Formula & Space group & Case & experiment & Method & Remark & Result \\
\hline
BiCu7O12 & Im-3 & - & - & r²SCAN & - & ⟨V_Bader⟩(Bi) 14.7 Å^3; ⟨V_Bader⟩(Cu) 7.9 Å^3; ⟨V_Bader⟩(O) 10.2 Å^3 \\
Sc4NiAg3 & P4/mmm & - & - & r²SCAN & - & DOS at E_F 0.72 per eV per atom \\
B(10-11) (R-3m)/PbSe(111) (Fm-3m) & - & - & - & r²SCAN+rVV10 & - & shortest interatomic distance across the interface 2.04 Å \\
Hf2Fe3Sn & P63/mmc, no. 194 & neutral tin vacancy (V_Sn), 36-atom cell, from the pure elements & - & r²SCAN & - & formation energy 3.14 eV \\
Na5OsO4N & Cmcm & - & - & r²SCAN & - & energy above the convex hull 0.0 meV per atom; cohesive energy of the solid 4.00 eV per atom; density 4.25 g/cm^3; energy of formation including the spin-orbit interaction -1.305 eV per atom \\
Ta0.9Al0.1O2.4/4H-SiC & - & - & - & r²SCAN with hybrid band edges & a learned potential made the glass & hole tunneling barrier 2.372 eV \\
SrRhZn2 & Cmcm & - & - & r²SCAN & - & V_zz(Zn) 5.69 ×10²¹ V/m²; EFG asymmetry (Zn) 0.23; abs(C_Q) for Zn 16.8 MHz; highest Zn NQR frequency 4.98 MHz \\
Y2MoO6 & I41/acd & - & - & r²SCAN & - & u_rms,∥c(Y, 298 K) 0.071 Å; rms displacement of Y perpendicular to c at 298 K 0.069 Å; u_rms,∥c(Mo, 298 K) 0.061 Å; rms displacement of Mo perpendicular to c at 298 K 0.099 Å; u_rms,∥c(O, 298 K) 0.095 Å; rms displacement of O perpendicular to c at 298 K 0.098 Å \\
L10 NiFe & P4/mmm & - & NiFe (alloy, Fm-3m): ordered moment = 2.6 μB (for Fe, neutron diffuse scattering) & r²SCAN+rVV10 & - & average DOS within approximately ±0.4 eV of the Fermi level 0.612 states/eV per atom; spin polarization ratio near the Fermi energy -56.61 %; maximum spin magnetic moment on a single atom 2.943 μ_B \\
Y5Sn2Bi2 & Cmce, no. 64 & - & - & r²SCAN+rVV10 & - & DOS at E_F 0.60 per eV per atom \\
BeGeN2 & I-42d, no. 122 & +0.8% biaxial strain in the (100) plane & - & r²SCAN & - & softest optical mode frequency at q = 0 (negative if unstable) 265.1 cm^-1; mean phonon thermal conductivity κ_ph at a temperature of 300 K 70.67 W m-1 K-1; lattice thermal conductivity perpendicular to the c axis at 300 K 66.22 W m-1 K-1; c-axis κ_lat at 300 K 79.59 W m-1 K-1; directionally averaged lattice thermal conductivity at 300 K without isotope scattering 84.65 W m-1 K-1 \\
RuN2 & Pnnm & - & - & optB88-vdW & - & softest optical mode frequency at q = 0 (negative if unstable) 183.9 cm^-1 \\
Pb2ZnPuO8 & C2/m, no. 12 & - & - & r²SCAN & - & magnitude of the spin contribution to the plutonium magnetic moment in the presence of SOC 1.64 μ_B \\
HfO2(10-1) (P21/c)/La2SiO5(100) (P21/c), fit 2 & - & - & - & r²SCAN+rVV10 & - & work of separation per unit area 1.58 J/m^2; shortest interatomic distance across the interface 1.67 Å; interfacial dipole 1.28 eV \\
Na2Mo2O7 & Cmce, no. 64 & at 300 K & - & r²SCAN & - & median mean free path of heat carriers 7.6 nm; median group velocity of heat-carrying phonons 2.3 km s⁻¹; median phonon lifetime (heat-carrying modes) 3.7 ps \\
I-42d CuInS2(110) on F-43m CuCl(110) & - & - & - & r²SCAN+rVV10 & this method missed its lab check & VBM of CuInS2 relative to CuCl -0.40 eV; CBM of CuInS2 relative to CuCl -0.95 eV \\